compound; symmetry; measured; theory; result
Y3RhPt2InGe2; Amm2; -; r2SCAN; "energy above the ground-state hull 51 meV atom⁻¹; cohesive energy Ec 5.46 eV/atom; density of states at the Fermi level 0.43 per eV per atom; unrenormalized Sommerfeld coefficient γ0 9.00 mJ/(mol K²); ρ 9.44 g/cm^3; heat of formation with spin-orbit effects included -1.077 eV/atom"
V3GeN; Cmcm, No. 63; -; r2SCAN; "energy above the ground-state hull 15 meV atom⁻¹; cohesive energy Ec 5.34 eV/atom; density of states at the Fermi level 0.73 per eV per atom; unrenormalized Sommerfeld coefficient γ0 8.60 mJ/(mol K²); ρ 6.78 g/cm^3"
La2RuCu3Ga4; P-4m2; -; r2SCAN; "energy above the ground-state hull 27 meV atom⁻¹; cohesive energy Ec 4.20 eV/atom; density of states at the Fermi level 0.51 per eV per atom; unrenormalized Sommerfeld coefficient γ0 12.0 mJ/(mol K²); ρ 7.68 g/cm^3"
NbNi2Al3; P4/mmm, No. 123; -; r2SCAN; "energy above the ground-state hull 42 meV atom⁻¹; cohesive energy Ec 5.00 eV/atom; density of states at the Fermi level 0.37 per eV per atom; unrenormalized Sommerfeld coefficient γ0 5.28 mJ/(mol K²); ρ 6.05 g/cm^3"
Ba2Ti2O5; P4/mmm, No. 123; -; r²SCAN+U; "energy above the ground-state hull 60 meV atom⁻¹; density of states at the Fermi level 0.13 per eV per atom; unrenormalized Sommerfeld coefficient γ0 2.88 mJ/(mol K²); ρ 5.75 g/cm^3"
MoP; Pnma, No. 62; MoP (P-6m2): Sommerfeld coefficient 2.38 mJ/(mol K²) (from the heat capacity, on a single crystal), density 7.271 g/cm³ (X-ray); r2SCAN; "energy above the ground-state hull 99 meV atom⁻¹; cohesive energy Ec 5.12 eV/atom; density of states at the Fermi level 0.47 per eV per atom; unrenormalized Sommerfeld coefficient γ0 2.22 mJ/(mol K²); ρ 7.26 g/cm^3"
MnNiCuGa; F-43m; -; r2SCAN; "energy above the ground-state hull 93 meV atom⁻¹; cohesive energy Ec 3.85 eV/atom; density of states at the Fermi level 0.37 per eV per atom; unrenormalized Sommerfeld coefficient γ0 3.52 mJ/(mol K²); ρ 8.29 g/cm^3"
TaNbCo2; P21/m; -; r2SCAN; "energy above the ground-state hull 67 meV atom⁻¹; cohesive energy Ec 6.06 eV/atom; density of states at the Fermi level 0.41 per eV per atom; unrenormalized Sommerfeld coefficient γ0 3.84 mJ/(mol K²); ρ 11.39 g/cm^3; heat of formation with spin-orbit effects included -0.106 eV/atom"
BiO2; R3m, No. 160; -; r2SCAN; "energy above the ground-state hull 124 meV atom⁻¹; cohesive energy Ec 3.63 eV/atom; density of states at the Fermi level 0.15 per eV per atom; unrenormalized Sommerfeld coefficient γ0 0.42 ×10⁻⁴ k_B/K per atom; ρ 9.52 g/cm^3; heat of formation with spin-orbit effects included -0.811 eV/atom"
Lu2Os2Si2C; C2/m; -; r2SCAN; "energy above the ground-state hull 0.0 meV atom⁻¹; cohesive energy Ec 6.74 eV/atom; density of states at the Fermi level 0.27 per eV per atom; unrenormalized Sommerfeld coefficient γ0 4.34 mJ/(mol K²); ρ 11.75 g/cm^3; heat of formation with spin-orbit effects included -0.753 eV/atom"
Ba2RhGa; R3m, No. 160; -; r²SCAN+rVV10; "energy above the ground-state hull 22 meV atom⁻¹; cohesive energy Ec 3.79 eV/atom; density of states at the Fermi level 0.95 per eV per atom; unrenormalized Sommerfeld coefficient γ0 8.96 mJ/(mol K²); ρ 5.09 g/cm^3"
Mg5Sn2Si2; Cmce, No. 64; -; r2SCAN; "energy above the ground-state hull 102 meV atom⁻¹; cohesive energy Ec 2.82 eV/atom; density of states at the Fermi level 0.16 per eV per atom; unrenormalized Sommerfeld coefficient γ0 3.42 mJ/(mol K²); ρ 3.61 g/cm^3; heat of formation with spin-orbit effects included -0.106 eV/atom"
KCePuS4; Imma, No. 74; -; r²SCAN+rVV10; "energy above the ground-state hull 88 meV atom⁻¹; cohesive energy Ec 4.98 eV/atom; density of states at the Fermi level 1.50 per eV per atom; unrenormalized Sommerfeld coefficient γ0 24.85 mJ/(mol K²); ρ 4.31 g/cm^3; heat of formation with spin-orbit effects included -1.950 eV/atom"
KSrB12; Fm-3m, No. 225; -; r2SCAN; "energy above the ground-state hull 0.0 meV atom⁻¹; cohesive energy Ec 5.81 eV/atom; density of states at the Fermi level 0.11 per eV per atom; unrenormalized Sommerfeld coefficient γ0 3.6 mJ/(mol K²); ρ 2.88 g/cm^3"
Rh3Sn4; C2/m, No. 12; -; r2SCAN; "energy above the ground-state hull 46 meV atom⁻¹; cohesive energy Ec 4.61 eV/atom; density of states at the Fermi level 0.45 per eV per atom; unrenormalized Sommerfeld coefficient γ0 7.42 mJ/(mol K²); ρ 9.31 g/cm^3; heat of formation with spin-orbit effects included -0.407 eV/atom"
Mg3Ag12Al; P4/mmm; -; r2SCAN; "energy above the ground-state hull 15 meV atom⁻¹; cohesive energy Ec 2.80 eV/atom; density of states at the Fermi level 0.27 per eV per atom; unrenormalized Sommerfeld coefficient γ0 10.2 mJ/(mol K²); ρ 8.38 g/cm^3"
Y8P3Te3Se; R-3m, No. 166; -; r²SCAN+rVV10; "energy above the ground-state hull 53 meV atom⁻¹; cohesive energy Ec 5.40 eV/atom; density of states at the Fermi level 0.38 per eV per atom; unrenormalized Sommerfeld coefficient γ0 13.5 mJ/(mol K²); ρ 5.27 g/cm^3; heat of formation with spin-orbit effects included -1.691 eV/atom"
Sn2P; Cmcm, No. 63; -; r2SCAN; "energy above the ground-state hull 105 meV atom⁻¹; cohesive energy Ec 3.23 eV/atom; density of states at the Fermi level 0.31 per eV per atom; unrenormalized Sommerfeld coefficient γ0 2.16 mJ/(mol K²); ρ 6.13 g/cm^3; heat of formation with spin-orbit effects included 0.076 eV/atom"
Ba3PuSb2O9; P-3m1, No. 164; -; r2SCAN; "energy above the ground-state hull 72 meV atom⁻¹; cohesive energy Ec 5.24 eV/atom; density of states at the Fermi level 0.15 per eV per atom; unrenormalized Sommerfeld coefficient γ0 5.1 mJ/(mol K²); ρ 7.35 g/cm^3; heat of formation with spin-orbit effects included -2.567 eV/atom"
Zr2NiGa3; Cm, No. 8; -; r2SCAN; "energy above the ground-state hull 20 meV atom⁻¹; cohesive energy Ec 4.74 eV/atom; density of states at the Fermi level 0.46 per eV per atom; unrenormalized Sommerfeld coefficient γ0 6.48 mJ/(mol K²); ρ 7.52 g/cm^3"
Sr2Ni4GeAs3; P-4m2, No. 115; -; r2SCAN; "energy above the ground-state hull 42 meV atom⁻¹; cohesive energy Ec 4.13 eV/atom; density of states at the Fermi level 0.58 per eV per atom; unrenormalized Sommerfeld coefficient γ0 13.7 mJ/(mol K²); ρ 6.87 g/cm^3"
Ba3Mn2PuO9; P-3m1, No. 164; -; r²SCAN+U; "energy above the ground-state hull 45 meV atom⁻¹; density of states at the Fermi level 0.06 per eV per atom; unrenormalized Sommerfeld coefficient γ0 2.0 mJ/(mol K²); ρ 7.32 g/cm^3; heat of formation with spin-orbit effects included -2.833 eV/atom"
Ta3Zn3N; Fd-3m, No. 227; -; r2SCAN; "energy above the ground-state hull 0.0 meV atom⁻¹; cohesive energy Ec 5.27 eV/atom; density of states at the Fermi level 0.52 per eV per atom; unrenormalized Sommerfeld coefficient γ0 8.61 mJ/(mol K²); ρ 12.93 g/cm^3; heat of formation with spin-orbit effects included -0.553 eV/atom"
PdAg3Au4; I4/mmm, No. 139; -; r2SCAN; "energy above the ground-state hull 0.0 meV atom⁻¹; cohesive energy Ec 3.40 eV/atom; density of states at the Fermi level 0.28 per eV per atom; unrenormalized Sommerfeld coefficient γ0 5.20 mJ/(mol K²); ρ 14.84 g/cm^3; heat of formation with spin-orbit effects included -0.102 eV/atom"